Computed values

AlSiSr [I41md, tetragonal]
functional: r2SCAN
small-sphere absorption in water over the 400–700 nm range: 13 μm²/μm³
small-sphere absorption in water over the 700–1350 nm range: 8.6 μm²/μm³

alpha-GaN, structure relaxed at the r²SCAN level
functional: HSE06
calculated band-gap energy: 3.20 eV
experiment: band gap 3.45 eV (298 K, direct)

CrCsH6Rb2 [Fm-3m, cubic]
functional: r2SCAN shifted to the HSE06 gap
direct optical absorption onset E_onset at 10 μm⁻¹: 5.64 eV
α_dir(589 nm): 0.00 per μm
maximum theoretical PV efficiency for a 0.5-micrometer-thick absorber (direct absorption only): 0.0 %

Br6MgRbTi [C2/c, monoclinic]
functional: r2SCAN+U+rVV10
paramagnetic Curie temperature θp: 0.036 K

In0.41Zn0.4Hf0.19Ox glass
functional: r2SCAN+rVV10
remark: a learned potential made the glass
volumetric mass density: 7.06 g/cm3

Fm-3m PbSe(100) on F-43m CdTe(100)
functional: r2SCAN+rVV10 with HSE06 band edges
valence band offset of PbSe with respect to CdTe: 0.60 eV

AuLa4Pd [P4/mcc, tetragonal]
functional: r2SCAN
electric field gradient Vzz at Pd: -3.05 ×10²¹ V/m²
palladium electric field gradient (EFG) asymmetry parameter: 0.00

chalcopyrite AgGaS2
functional: r2SCAN
mean atomic volume: 21.5 Å3/atom
experiment: volume 21.30 Å³/atom (diffraction)